DFT results

SnHgSe2, two-dimensional crystal, two layers, turned 180°, Se over Sn by HSE06+D3(BJ) => calculated E_gap 0.2 eV
Ag2ZnSiSe4 (space group I-4) by HSE => calculated E_gap 2.0 eV
Ti6CSb2 (space group Fm-3m), (101) surface, 14.3 Å film by HSE => calculated E_gap 0.0 eV
Ca3Y4S8 (space group #12) by r²SCAN => calculated E_gap 0.0 eV
Mg6S4TeSe (space group #1) by mBJ => calculated E_gap 3.9 eV
(V0.75Fe0.25)2O3 (space group #15), substitutionally disordered alloy by HSE => calculated E_gap 2.0 eV
Cd4BeS5 (space group #160) by evGW0@r²SCAN => calculated E_gap 2.5 eV
NaNbO3 (space group Pmc21) by HSE => calculated E_gap 3.8 eV [experiment: optical gap 3.52 eV (at an unstated temperature, from a diffuse-reflectance Tauc plot, on a powder)]
CuTiCoS4 (space group #227), substitutionally disordered alloy by HSE => calculated E_gap 0.7 eV
Sr3Rh3P (space group #12) by HSE => calculated E_gap 0.0 eV
WRe2S2Se4 (space group #156) by r²SCAN+D3(BJ) => calculated E_gap 0.0 eV
CuHfO3 (space group #148) by MS2 => calculated E_gap 0.0 eV